r²SCAN+SOC predicts that Ba3SnO (space group Imma, No. 74) (remark: The undoped crystal's own electrons and holes change the coefficient by 10 μV/K or more up to 10¹⁹ per cm³ at 300 K, up to 10²⁰ at 600 K and up to 10²⁰ at 900 K, and the second set's often at heavier doping and lower temperature too. Those values hang on the gap, and on giving electrons and holes the same relaxation time. r2SCAN can close a real gap) has a 300 K conductivity-to-relaxation-time ratio (undoped) of 1.8 ×10¹⁸ per Ω m s, a 600 K conductivity-to-relaxation-time ratio (undoped) of 4.6 ×10¹⁸ per Ω m s and a 900 K conductivity-to-relaxation-time ratio (undoped) of 7.8 ×10¹⁸ per Ω m s.
HSE06 gives Lu2Si2O7 (space group C2/m) a unit cell dimension a of 6.774 Å, a length of lattice vector b of 8.892 Å, a c of 4.737 Å, a mass density of 6.167 g/cm^3, a mean nearest-neighbor separation of 1.734 Å and a lattice parameter β (conventional cell) of 102.1 degrees. Experiment gives Lu2Si2O7 (C2/m) a = 6.762, b = 8.835, c = 4.711 Å (293 K, X-ray diffraction, on the paper's own axes) and a density of 6.23 g/cm³ (thortveitite type, monoclinic).
r²SCAN with HSE06 band edges predicts that K-site Sr in K3(SeO4)F (space group I4/mcm, No. 140) (lattice site 8h, frac. coords 0.19 0.69 0, in the growth limit where the defect forms most readily) has a defect formation energy at the valence band maximum (q = +1) of -3.33 eV and a defect formation energy at the valence band maximum (q = -1) of 6.70 eV.
r²SCAN with HSE06 band edges gives Cu-site Mg in BaCu2O2 (space group I4_1/amd, No. 141) a number of unpaired electrons in the +1 charge state of 0.00 and a number of unpaired electrons in the 0 charge state of 1.
r²SCAN+SOC gives hole carriers in antiperovskite Mg3BiN (remark: The undoped crystal's own electrons and holes change the coefficient by 10 μV/K or more up to 10¹⁸ per cm³ at 900 K, and the second set's often at heavier doping and lower temperature too. Those values hang on the gap, and on giving electrons and holes the same relaxation time. r2SCAN usually makes a gap too narrow. HSE06 gives these bands a gap of 0.80 eV) a thermopower S with 1e+18 carriers/cm³ at 600 K of 480 μV K⁻¹, a thermopower S with 1e+19 carriers/cm³ at 600 K of 287 μV K⁻¹, a thermopower S with 1e+20 carriers/cm³ at 600 K of 121 μV K⁻¹ and a thermopower S with 1e+21 carriers/cm³ at 600 K of 48 μV K⁻¹.
GW (G0W0 from r²SCAN) gives Ba2PdF6 (space group Cmce, No. 64) a computed minimum direct band gap of 5.79 eV, a quasiparticle residue at the top of the valence band of 0.78, a Z_CBM of 0.78, a computed band-gap energy (incl. SOC) of 5.72 eV and a computed smallest direct gap including spin–orbit coupling (SOC) of 5.72 eV.
r²SCAN+rVV10 with HSE06 band edges predicts that Sb on Sn's site in CaSn2F6 (space group P-1) (site 2i at 0.49 0.24 0.13) (remark: further charges may be stable) has a zero-phonon line for hole capture in charge state -1 of 3.04 eV, a lattice relaxation energy for hole capture by the -1 charge state of 1.13 eV, a mean phonon energy of the q → q + 1 hole-capture transition with q = -1 of 32 meV, a S (Huang–Rhys, lower bound) for h⁺ capture at q = -1 of 35.5, a classical NMP hole-capture barrier (initial charge state -1) of 0.81 eV and a vertical emission energy for radiative hole capture by the -1 state of 1.91 eV.
TPSS gives Sr2Au6Ge (space group Fm-3m) (on the lattice of Sr2Au6Sn) an average DOS within approximately ±0.2 eV of the Fermi level of 0.330 states/eV per atom.
diffusion Monte Carlo on cohesion (with LDA's fixed nodes, against r²SCAN) predicts that SbO(AsO4) (space group P2_12_12_1, No. 19) has a change in cohesive energy on going from DFT to diffusion QMC of 0.09 eV per atom.
r2SCAN gives YMgAgIn (space group F-43m, No. 216) an Im ε_inter at ħω = 3 eV of 18 and an Im ε_inter at ħω = 5 eV of 5.4.
r2SCAN predicts that GdCu2 (space group Imma, No. 74) has a net magnetic moment μ of 0.00 μ_B/atom.
PBEsol+DMFT predicts that zinc-blende MnTe ((111) biaxial strain, ε = -1.5%) has a highest long-lived on-site d-electron moment in the paramagnetic (PM) phase of 4.224 μB and a highest instantaneous on-site magnetic moment of the d electrons of 4.284 μB.
r2SCAN predicts that Sr3Pd2Al9 (space group Immm, No. 71) has an unscreened free-carrier plasma energy ħω_p of 3.25 eV, a minimum Drude plasma frequency over polarization directions of 2.90 eV, an energy of the lowest plasmon mode of 13.16 eV, a localised surface plasmon Q factor (−ε_1/ε_2) for 633 nm light of 0.14, a solar absorptance at zero transmittance of 40 % and a visible light transmittance of a 10 nm film of 23 %.
r2SCAN predicts that Y3Ga5HfO14 (space group P321) has an E_hull of 75 meV atom⁻¹, an E_coh of 6.03 eV per atom, a mass density of 5.97 g/cm^3 and an energy of formation including the spin-orbit interaction of -2.873 eV per atom.
r2SCAN gives TiTaPd4 (space group P4/mmm, No. 123) a Bader partial charge averaged over Ti sites of 1.56 e, a Bader partial charge averaged over Ta sites of 1.58 e and a Bader partial charge averaged over Pd sites of -0.79 e.
r²SCAN+U predicts that a random alloy of Ni0.667Mn2.333V2O8 (space group Cmce) has a volume per atom of 11.6 Å^3/atom.
r2SCAN predicts that Rb2ThF6 (space group P-62m, No. 189) has a √⟨u_c²⟩ of Rb at 298 K of 0.141 Å, a u_rms,⊥c(Rb, 298 K) of 0.114 Å, a √⟨u_c²⟩ of Th at 298 K of 0.072 Å, a u_rms,⊥c(Th, 298 K) of 0.090 Å, a √⟨u_c²⟩ of F at 298 K of 0.116 Å and a u_rms,⊥c(F, 298 K) of 0.122 Å.
r²SCAN+U predicts that KCe(SO4)2 (space group P-1, No. 2) has a ΔE_f of -2.38 eV per atom.
r²SCAN+rVV10 gives amorphous (ZrO2)0.21(SiO2)0.1(TeO2)0.69 (remark: a learned potential made the glass) a ρ of 5.07 g/cm^3.
r²SCAN+rVV10 gives P4/nmm BiOBr(001) on I-4 ZnIn2Se4(100) a work of separation (WoS) of 0.19 J m-2, a minimum distance across the interface d_min of 3.57 Å and an interface dipole potential step ΔV of 0.33 eV.
HSE06 gives Ga-site W in amorphous Ga40O60 (at.%) (arithmetic mean over sites) (remark: this method missed its lab check; a learned potential made the glass) a vertical (Franck–Condon) -1 → 0 transition level above the VBM of 2.97 eV and an energy separation from the vertical -1 → 0 level up to the conduction band edge of 0.79 eV.
r2SCAN predicts that the (10-10) surface of KAs4O6(N3) (space group P6/mmm) (ending in half a plane of O over 2 As) has a surface relaxation Δz of the outer O atoms (relative to the slab center, outward positive) of -0.47 Å.
r²SCAN shifted to the HSE06 gap predicts that Rb3Li2AuF9 (space group P-3m1, No. 164) has a computed absorption onset energy minus bandgap of 0.04 eV, a direct absorption onset at α = 10 μm⁻¹ of 2.59 eV, a direct contribution to the absorption coefficient at 589 nm of 1.7 per μm and an ideal PCE at 0.5 μm absorber thickness (direct transitions only) of 11.7 %.
r2SCAN gives MgCo3Si7 (space group R-3c, No. 167) an abs. cross section per particle volume (small sphere in water, 400–700 nm) of 7.9 μm²/μm³ and an abs. cross section per particle volume (small sphere in water, 700–1350 nm) of 3.1 μm²/μm³.